DFT results

SrPd2Al9 (P6/mmm); r2SCAN; hull distance 74 meV/atom; atomization energy per atom 3.91 eV atom⁻¹; density of states at the Fermi level 0.32 per eV per atom; band value of the electronic specific heat coefficient 9.0 mJ/(mol K²); D$_{calc}$ 3.94 g cm⁻³
La$_2$AlVO$_6$ (P2$_1$/c); r²SCAN+U; heat capacity C$_v$ at 50 K 29 J/(mol K); heat capacity C$_v$ at 100 K 77 J/(mol K); heat capacity C$_v$ at 200 K 153 J/(mol K); heat capacity C$_v$ at 298 K 193 J/(mol K); heat capacity C$_v$ at 600 K 232 J/(mol K); heat capacity C$_v$ at 1000 K 243 J/(mol K)
B2 VRu; PBEsol+DMFT; γ 9.654 mJ/(mol K²)
Ca$_2$PtZn (P2$_1$/m); r2SCAN; hull distance 0.0 meV/atom; atomization energy per atom 3.54 eV atom⁻¹; density of states at the Fermi level 0.53 per eV per atom; band value of the electronic specific heat coefficient 5.00 mJ/(mol K²); D$_{calc}$ 5.81 g cm⁻³; heat of formation with spin-orbit effects included -0.689 eV atom⁻¹
TaRhCu$_2$ (I$\bar{4}$m2); r2SCAN; hull distance 64 meV/atom; atomization energy per atom 5.50 eV atom⁻¹; density of states at the Fermi level 0.51 per eV per atom; band value of the electronic specific heat coefficient 4.84 mJ/(mol K²); D$_{calc}$ 12.59 g cm⁻³; heat of formation with spin-orbit effects included -0.208 eV atom⁻¹
GdCuO2 (R-3m); r2SCAN; S$_{vib}$(50 K) 12.8 J/(mol K); S$_{vib}$(100 K) 36.0 J/(mol K); S$_{vib}$(200 K) 75.6 J/(mol K); S$_{vib}$(298 K) 106.4 J/(mol K); S$_{vib}$(600 K) 168.8 J/(mol K); S$_{vib}$(1000 K) 218.0 J/(mol K)
BiIrTe (P2$_1$3); r2SCAN; S$_{vib}$(50 K) 12.9 J/(mol K); S$_{vib}$(100 K) 42.3 J/(mol K); S$_{vib}$(200 K) 86.1 J/(mol K); S$_{vib}$(298 K) 114.3 J/(mol K); S$_{vib}$(600 K) 165.6 J/(mol K); S$_{vib}$(1000 K) 203.7 J/(mol K)
W2MoCr (Fm-3m); PBEsol+DMFT (remark: doubtful: the k-mesh, or the interpolation on it, may be too coarse); γ 7.992 mJ/(mol K²)
Lu$_2$Zr$_2$O$_7$ (C2/m); r2SCAN; heat capacity C$_v$ at 50 K 46 J/(mol K); heat capacity C$_v$ at 100 K 103 J/(mol K); heat capacity C$_v$ at 200 K 178 J/(mol K); heat capacity C$_v$ at 298 K 216 J/(mol K); heat capacity C$_v$ at 600 K 255 J/(mol K); heat capacity C$_v$ at 1000 K 267 J/(mol K)
MoSi2-type Au$_2$Al; r2SCAN; hull distance 14 meV/atom; atomization energy per atom 3.79 eV atom⁻¹; density of states at the Fermi level 0.22 per eV per atom; band value of the electronic specific heat coefficient 1.56 mJ/(mol K²); D$_{calc}$ 14.23 g cm⁻³; heat of formation with spin-orbit effects included -0.326 eV atom⁻¹; vs measured: Au2Al (γ): formation enthalpy = -104.7 kJ/mol
Mn2FeGeN (P4/mmm); r2SCAN; hull distance 90 meV/atom; atomization energy per atom 4.22 eV atom⁻¹; density of states at the Fermi level 0.34 per eV per atom; band value of the electronic specific heat coefficient 3.95 mJ/(mol K²); D$_{calc}$ 6.87 g cm⁻³
CeRh$_6$Si$_4$ (P$\bar{6}$m2); r2SCAN; hull distance 0.0 meV/atom; atomization energy per atom 6.06 eV atom⁻¹; density of states at the Fermi level 0.37 per eV per atom; band value of the electronic specific heat coefficient 9.7 mJ/(mol K²); D$_{calc}$ 9.05 g cm⁻³
CoNi3Cu2 (P3m1), +1.2% uniaxial strain along [11-20]; PBEsol+DMFT; γ 57.126 mJ/(mol K²)
ZrVMo$_2$N$_4$ (P2/m); PBEsol+DMFT; γ 11.008 mJ/(mol K²)
AlVAsO$_6$ (P4$_2$nm); r²SCAN+U; heat capacity C$_v$ at 50 K 6.3 J/(mol K); heat capacity C$_v$ at 100 K 35.1 J/(mol K); heat capacity C$_v$ at 200 K 104.4 J/(mol K); heat capacity C$_v$ at 298 K 149.4 J/(mol K); heat capacity C$_v$ at 600 K 200.7 J/(mol K); heat capacity C$_v$ at 1000 K 215.1 J/(mol K)
Ru$_5$CoAl$_4$ (P4/mmm); PBEsol+DMFT; γ 43.49 mJ/(mol K²)
Al$_2$CrO$_5$ (C2/c); r²SCAN+U; heat capacity C$_v$ at 50 K 4.8 J/(mol K); heat capacity C$_v$ at 100 K 28.8 J/(mol K); heat capacity C$_v$ at 200 K 90.4 J/(mol K); heat capacity C$_v$ at 298 K 132.0 J/(mol K); heat capacity C$_v$ at 600 K 177.6 J/(mol K); heat capacity C$_v$ at 1000 K 191.2 J/(mol K)
Co(VO)2(PO4)2 (P21/c); r²SCAN+U; S$_{vib}$(50 K) 9 J/(mol K); S$_{vib}$(100 K) 46 J/(mol K); S$_{vib}$(200 K) 142 J/(mol K); S$_{vib}$(298 K) 230 J/(mol K); S$_{vib}$(600 K) 432 J/(mol K); S$_{vib}$(1000 K) 606 J/(mol K)
Y$_2$Fe$_2$RhIr$_2$B$_4$ (Fmmm); r2SCAN; hull distance 90 meV/atom; atomization energy per atom 6.22 eV atom⁻¹; density of states at the Fermi level 0.48 per eV per atom; band value of the electronic specific heat coefficient 12.5 mJ/(mol K²); D$_{calc}$ 9.75 g cm⁻³; heat of formation with spin-orbit effects included -0.579 eV atom⁻¹
Hf$_2$NiSi$_2$ (Immm), at the lattice parameters of Hf$_2$PdSi$_2$; PBEsol+DMFT; γ 9.590 mJ/(mol K²)
Ru$_2$PdPt$_3$ (P4/mmm); r2SCAN; hull distance 51 meV/atom; atomization energy per atom 5.61 eV atom⁻¹; density of states at the Fermi level 1.35 per eV per atom; band value of the electronic specific heat coefficient 19.02 mJ/(mol K²); D$_{calc}$ 16.9 g cm⁻³
Cr$_2$Ru$_3$Sn (P4/mmm); PBEsol+DMFT; γ 42.840 mJ/(mol K²)
HfZr$_3$Al$_8$ (R3m); r2SCAN; hull distance 4 meV/atom; atomization energy per atom 4.93 eV atom⁻¹; density of states at the Fermi level 0.20 per eV per atom; band value of the electronic specific heat coefficient 5.6 mJ/(mol K²); D$_{calc}$ 5.29 g cm⁻³; heat of formation with spin-orbit effects included -0.579 eV atom⁻¹
In(SeO$_3$)F (P$\bar{1}$); r2SCAN; S$_{vib}$(50 K) 13.8 J/(mol K); S$_{vib}$(100 K) 43.8 J/(mol K); S$_{vib}$(200 K) 99.0 J/(mol K); S$_{vib}$(298 K) 141.6 J/(mol K); S$_{vib}$(600 K) 232.2 J/(mol K); S$_{vib}$(1000 K) 305.4 J/(mol K)
AgZn$_2$AlO$_4$ (I$\bar{4}$2m); r2SCAN; heat capacity C$_v$ at 50 K 37.6 J/(mol K); heat capacity C$_v$ at 100 K 72.8 J/(mol K); heat capacity C$_v$ at 200 K 125.6 J/(mol K); heat capacity C$_v$ at 298 K 154.4 J/(mol K); heat capacity C$_v$ at 600 K 185.6 J/(mol K); heat capacity C$_v$ at 1000 K 194.4 J/(mol K)
SnSi4C5 (Imm2); PET-OMAD-S (machine-learned potential); wavenumber of the lowest-lying optical phonon at the Brillouin zone centre (negative if imaginary) 144.1 cm^-1; directionally averaged linear coefficient of thermal expansion (CTE) at 300 K 2.705 10⁻⁶/K; average Grüneisen parameter at 300 K 0.718; C$_P$(T = 300 K) 149.1 J/(mol K); entropy at 298.15 K 113.5 J/(mol K)
Y$_2$Cu$_2$O$_5$ (Pnma); r2SCAN; heat capacity C$_v$ at 50 K 29.7 J/(mol K); heat capacity C$_v$ at 100 K 79.2 J/(mol K); heat capacity C$_v$ at 200 K 147.6 J/(mol K); heat capacity C$_v$ at 298 K 180.9 J/(mol K); heat capacity C$_v$ at 600 K 211.5 J/(mol K); heat capacity C$_v$ at 1000 K 219.6 J/(mol K); vs measured: Y2Cu2O5 (Pna21): heat capacity = 184.3 J/(mol K) (powder, 298.15 K, adiabatic calorimetry)
VMo$_5$ (Cmmm); r2SCAN; hull distance 6 meV/atom; atomization energy per atom 5.54 eV atom⁻¹; density of states at the Fermi level 0.49 per eV per atom; band value of the electronic specific heat coefficient 7.02 mJ/(mol K²); D$_{calc}$ 9.64 g cm⁻³
SrMn2F6 (P-31m); r²SCAN+U; S$_{vib}$(50 K) 25.2 J/(mol K); S$_{vib}$(100 K) 78.3 J/(mol K); S$_{vib}$(200 K) 178.2 J/(mol K); S$_{vib}$(298 K) 253.8 J/(mol K); S$_{vib}$(600 K) 400.5 J/(mol K); S$_{vib}$(1000 K) 513.0 J/(mol K)
Ca$_2$CoRu$_3$Ge$_4$ (P$\bar{4}$m2); r2SCAN; hull distance 15 meV/atom; atomization energy per atom 4.83 eV atom⁻¹; density of states at the Fermi level 0.57 per eV per atom; band value of the electronic specific heat coefficient 13.3 mJ/(mol K²); D$_{calc}$ 6.92 g cm⁻³
Nb$_6$IrRh (Pm$\bar{3}$); r2SCAN; directionally averaged linear coefficient of thermal expansion (CTE) at 300 K 5.505 10⁻⁶/K; average Grüneisen parameter at 300 K 1.585; C$_P$(T = 300 K) 194.00 J/(mol K); entropy at 298.15 K 263.92 J/(mol K)
tetragonal MoB, external pressure of 6 GPa; PBEsol+DMFT; γ 1.584 mJ/(mol K²); vs measured: MoB (phase not stated) at ambient pressure: Sommerfeld coefficient = 2.32 mJ/(mol K²)